At the DFT (r2SCAN) level, rhombohedral NaPS3 (R3c) shows a calculated energy gap of 2.07 eV.
According to DFT (r2SCAN), B2 VRu has a mass per unit volume of 9.38 g cm⁻³, an E_coh per atom of 5.80 eV atom⁻¹ and an electronic density of states at the Fermi level N(E_F) of 0.97 per eV per atom.
According to DFT (r2SCAN), orthorhombic GdPt (Pnma) has a mass per unit volume of 12.94 g cm⁻³, an E_coh per atom of 6.13 eV atom⁻¹ and an electronic density of states at the Fermi level N(E_F) of 0.53 per eV per atom.
At the vdW-DF-C09 level, rhombohedral PbHgO2 (R-3m) (on the lattice of BaHgO2) shows a calculated minimum direct band gap of 1.997 eV.
According to DFT (PBE), monoclinic GeTi3O8 (C2) has a mean distance between the titanium site and the 4 closest atoms of 1.815 Å.
According to DFT (r2SCAN), cubic Laves phase CaRh2 has a r2SCAN resistivity of a square wire of width 8 nm at room temperature of 91.4 μΩ cm.
At the DFT (r2SCAN) level, rhombohedral Al4C3 (+1.6% uniaxial strain along [0001]) shows a strain energy of 3.338 meV per atom and an applied uniaxial stress (σ > 0 for tension) of 5.801 GPa.
At the r2SCAN level, SnSe:Na ([Na] = 10^20.3 cm⁻³, growth temperature 700 °C, anion share 1) (remark: in holes, at the solubility limit) shows a log₁₀(doping limit/cm⁻³) of 20.68.
According to DFT (r2SCAN), monoclinic TaWNi2B2 (P21/m) has a total magnetic moment per atom of 0.00 μB/atom.
According to DFT (PBEsol), MnSb (P63/mmc) has an average volume per atom of 18.8 Å³/atom. Measurements on MnSb (P63/mmc) find a volume of 21.26 Å³/atom (diffraction).
At the r2SCAN+rVV10 level, trigonal NaSnBr3 (P31c) shows a ΔH_f of -1.18 eV atom⁻¹.
According to r2SCAN+U, MnFe4F15 (C2) has a max. atomic moment of 4.08 μB, a volume magnetization μ_0M of 0.00 T and an energy by which FM order is favored over the best competing order of -106 meV per magnetic atom.
At the DFT (r2SCAN) level, trigonal PtB (P-3m1) shows a calculated energy gap of 0.00 eV.
At the DFT (r2SCAN) level, Cs2KFeF6 double perovskite shows a ΔH_f of -2.96 eV atom⁻¹.
At the DFT (r2SCAN) level, K2CaCu3Sb3 (P63/mcm) shows a lowest plasma frequency ω_p along any direction of 0.25 eV, an ω_p (maximum over directions) of 4.66 eV, a square root of the Fermi-surface average of v_F² of 7.07 10⁵ m/s, a ρ × λ of 26.7 10⁻¹⁶ Ω m², a ρ_0λ along the optimal transport axis of 17.8 10⁻¹⁶ Ω m² and a transport spin polarization (negative if minority spins dominate) of 0.0 %.
According to r2SCAN+D4, rock-salt RbCl (Fm-3m) has an average volume per atom of 35.8 Å³/atom. As measured, RbCl (Fm-3m) has a volume of 35.63 Å³/atom (diffraction).
According to DFT (r2SCAN), tetragonal Pd4SiTe (P4/mmm) has a hyperbolic window width ΔE of 0.00 eV, a chroma of 8, a L* of 76, an a* of 5, a CIELAB b* of 6 and a smallest principal plasma frequency ħω_p of 5.01 eV.
According to DFT (r2SCAN), Ca2VSbO6 (Cmc21) has a calculated energy gap of 2.99 eV.
According to DFT (PBEsol), Li2CaGeO4 (I-42m) has a calculated energy gap of 4.24 eV.
According to DFT (PBEsol), tetragonal Nb2MoRu (P4/mmm) (remark: without LO-TO splitting) has a highest-frequency Γ mode without LO–TO splitting of 262 cm-1.
According to DFT (r2SCAN), PdPtSi (P-62m) has a mass per unit volume of 12.67 g cm⁻³, an E_coh per atom of 5.55 eV atom⁻¹ and an electronic density of states at the Fermi level N(E_F) of 0.17 per eV per atom.
According to DFT (r2SCAN), cubic GdN3Se (Pm-3m) has a G-modulus of 124 GPa and an elastic modulus of 297 GPa.
According to DFT (r2SCAN), hexagonal In2GaAlO6 (P-6m2) has an electron effective mass for density of states calculations of 0.27 m₀, a smallest principal value of the conduction-band effective mass tensor of 0.27 m₀, a largest principal value of the conduction-band effective mass tensor of 0.28 m₀, an energy separation to the next conduction band at the CBM of 2.17 eV, a hole density-of-states effective mass of 12.80 m₀ and a m_h* along the lightest direction of 3.75 m₀.
At the DFT (r2SCAN) level, monoclinic BaAsS3 (P21/c) shows a total magnetic moment per atom of 0.00 μB/atom.
According to DFT (PBEsol), K2Te (Fm-3m) (remark: without LO-TO splitting) has a highest-frequency Γ mode without LO–TO splitting of 112 cm-1.
According to DFT (r2SCAN), Pb4Er4HgSe11 (C2/m) has a mass per unit volume of 7.64 g cm⁻³ and an energy relative to competing phases of 15 meV per atom.
At the HSE06@PBE level, cubic ZnTe (at 3 GPa) shows a calculated minimum direct band gap of 2.498 eV. Experiment gives ZnTe (sphalerite, F-43m) at ambient pressure a band gap of 2.25 eV (at Γ).
According to DFT (r2SCAN), tetragonal CrFeCo2 (P4/mmm) has a ΔH_f of 0.09 eV atom⁻¹.
According to Boltzmann equation in PET-MAD, on a structure that the potential relaxed and DFT didn't, lambda-Ta2O5 (temperature: 300) has a fractional contribution of the wave-like channel to κ_ph at room temperature from the BTE using a machine-learning potential (MLP) of 9 %, a τ_4ph⁻¹/τ_tot⁻¹ for heat-carrying phonons at room temperature (machine-learned potential, Boltzmann equation) of 9 % and a phonon mean free path at 50% cumulative lattice thermal conductivity at room temperature (BTE, machine-learning potential) of 13.9 nm.
At the DFT (r2SCAN) level, tetragonal K2BaTa2O7 (I4/mmm) shows a mass per unit volume of 6.48 g cm⁻³ and an E_coh per atom of 6.29 eV atom⁻¹.
According to the learned potential PET-MAD, at its own relaxed structure and not DFT's, trigonal Ta3N2 (P-31m) has a volume per atom (ML potential) of 12.35 Å³/atom, an E_f (MLIP) of -1.086 eV atom⁻¹ and a MLIP-predicted energy above the convex hull of competing phases of 51 meV per atom.
According to DFT (PBEsol), rhombohedral NaTiS2 (R-3m) has a Debye temperature Θ_D from the average sound velocity of 461.6 K.